DFT results

CdH3SI3 (No. 6)
functional: r2SCAN+rVV10
formation energy relative to the convex hull: 40 meV atom⁻¹
crystal binding energy relative to isolated atoms: 2.29 eV per atom
density: 3.84 g/cm^3
formation enthalpy with spin-orbit coupling: -0.309 eV per atom

CaNi4Cu8 (No. 139)
functional: r2SCAN
unscreened plasma energy of the conduction electrons: 4.31 eV
smallest eigenvalue of the unscreened plasma frequency tensor: 4.20 eV
lowest bulk plasmon energy: 8.12 eV
−ε_1/ε_2 at 633 nm: 0.33
solar-weighted absorptance of an optically thick sample: 35 %
visible light transmission (VLT) through a 10 nm film: 26 %

γ-MnS
functional: r2SCAN
net magnetization: 0.0 Bohr magnetons per atom

AgPdF6 (No. 2)
functional: r2SCAN
formation energy relative to the convex hull: 5 meV atom⁻¹
crystal binding energy relative to isolated atoms: 2.94 eV per atom
density: 5.14 g/cm^3

Ca3Ag2Al7 (No. 166), (10-11) surface, a half-occupied layer of Ca termination above Al
functional: r2SCAN
surface energy γ: 1.0 J/m²

TiGeO4 (No. 65), temperature: 300, grain: 20
functional: r2SCAN
lattice thermal conductivity along the most conductive direction at 300 K (BTE, r2SCAN): 29.57 W/m-K
κ_L (avg., isotopically pure, 300 K, r2SCAN-BTE): 20.01 W/m-K
τ_4ph⁻¹/τ_tot⁻¹ for heat-carrying modes (r2SCAN-BTE, T = 300 K): 6.2 %
phonon MFP at 50% of cumulative κ_L at 300 K from the Boltzmann transport equation with r2SCAN: 24.4 nm
r2SCAN-BTE κ_l ∥ a at 300 K: 16.27 W/m-K
κ_ph(300 K) parallel to b from the Peierls–Boltzmann equation at the r²SCAN level: 13.24 W/m-K

SrMgNi (Immm)
functional: r2SCAN
plasma frequency: 3.56 eV
rms electron group velocity at E_F: 5.53 ×10⁵ m/s
ρ_0 × λ: 22.2 ×10⁻¹⁶ Ω m²
min. plasma freq.: 3.02 eV
largest principal value of ω_p: 4.08 eV
resistivity scaling figure of merit ρλ for the best axis: 17.5 ×10⁻¹⁶ Ω m²

Lu2Co2Pb (Cmmm)
functional: r2SCAN
NN Co–Co separation: 2.22 Å
closest Lu–Co contact distance: 2.85 Å
closest Co–Pb contact distance: 2.87 Å

YCo2AlC (No. 63)
functional: r2SCAN
plasma frequency: 3.21 eV
rms electron group velocity at E_F: 3.25 ×10⁵ m/s
ρ_0 × λ: 16.4 ×10⁻¹⁶ Ω m²
min. plasma freq.: 2.82 eV
largest principal value of ω_p: 3.68 eV
resistivity scaling figure of merit ρλ for the best axis: 12.6 ×10⁻¹⁶ Ω m²

Ca4AsPO (I4mm)
functional: r2SCAN
B/G: 1.37
longitudinal wave velocity: 6.42 km/s
transverse elastic wave velocity v_t: 3.91 km/s
average sound velocity: 4.32 km/s
Debye temperature: 458 K
κ_L,min: 1.0 W/m-K

AgNbO3/K0.5Ag0.5Nb0.5Sb0.5O3 on SrTiO3(001)
functional: a dielectric-dependent hybrid+SOC
E_v(AgNbO3) - E_v(K0.5Ag0.5Nb0.5Sb0.5O3): 0.797 eV
calculated E_g(AgNbO3): 2.178 eV
calculated E_g(K0.5Ag0.5Nb0.5Sb0.5O3): 4.047 eV

RbFeO6I (P312)
functional: r2SCAN
largest on-site spin moment: 1.734 μB

Ti3TaSe6Te2 (No. 10), lattice fixed to that of Hf3TaSe6Te2
functional: rVV10
minimum optical phonon frequency ω_min at the Γ point (imaginary modes negative): -82.05 cm⁻¹

C11H14Cl2F4N2OOs (No. 2)
functional: r2SCAN+rVV10
F 2p orbital occupancy per atom: 5.6
fluorine 2p band centre (filled states only, valence band top at zero): -5.49 eV

a-AlHfSiOxNy (Al:Hf:Si = 70:18:12, O:N = 50:50)
functional: r2SCAN+rVV10
remark: a learned potential made the glass
harmonic c_V at 500 K: 0.651 J g⁻¹ K⁻¹
harmonic c_V at 600 K: 0.685 J g⁻¹ K⁻¹

Hf2NiSn3 (R-3m)
functional: LDA
remark: without LO-TO splitting
ω_max(Γ): 276 cm⁻¹

ordered Cd0.375Zn0.625Se (No. 25), neutral Zn-site vacancy (site 5 of 5), 32-atom host supercell, chemical potentials taken from the elemental phases
functional: PBEsol
energy of formation: 3.3 eV

MgTe (No. 160)
functional: HSE06+D3
average volume per atom: 32 Å³ per atom
expt.: MgTe (P63mc): volume = 32.42 Å³/atom (diffraction)

V3S4 (No. 176), at 600 kelvin
functional: r2SCAN
κ-weighted median phonon group velocity for transport along the most conductive direction: 2.6 km/s
median relaxation time of heat-carrying phonons along the highest-κ direction: 5.7 ps

orthorhombic YF3 (Pnma), at 300 K
functional: r2SCAN
ω at 50% κ_ph accumulation: 83 cm⁻¹
ω at 90% κ_ph accumulation: 228 cm⁻¹

CaHOI (No. 186), pressure: 1.5 GPa
functional: PBEsol
minimum optical phonon frequency ω_min at the Γ point (imaginary modes negative): 40.09 cm⁻¹
average electronic part of the relative permittivity: 4.021
long-wavelength index of refraction (isotropic average): 2.005
birefringence Δn (n_e − n_o): -0.050

Sr6YGa(BO3)6 (No. 148), (3-2-12) surface, O termination above O and 2 O, from the bulk band edges
functional: HSE06
surface ionization potential (IP): 7.3 eV

V5P3N (No. 193)
functional: r2SCAN
formation enthalpy: -0.9 eV per atom

Ba4Ta2WO12 (No. 160), hole carriers
functional: r2SCAN+SOC
remark: The holes are so heavy that they may hop rather than move in bands, which the calculation assumes
maximum power factor divided by relaxation time at 300 K: 19 ×10¹⁰ W/(m K² s)
maximum power factor divided by relaxation time at 600 K: 24 ×10¹⁰ W/(m K² s)
maximum power factor divided by relaxation time at 900 K: 25 ×10¹⁰ W/(m K² s)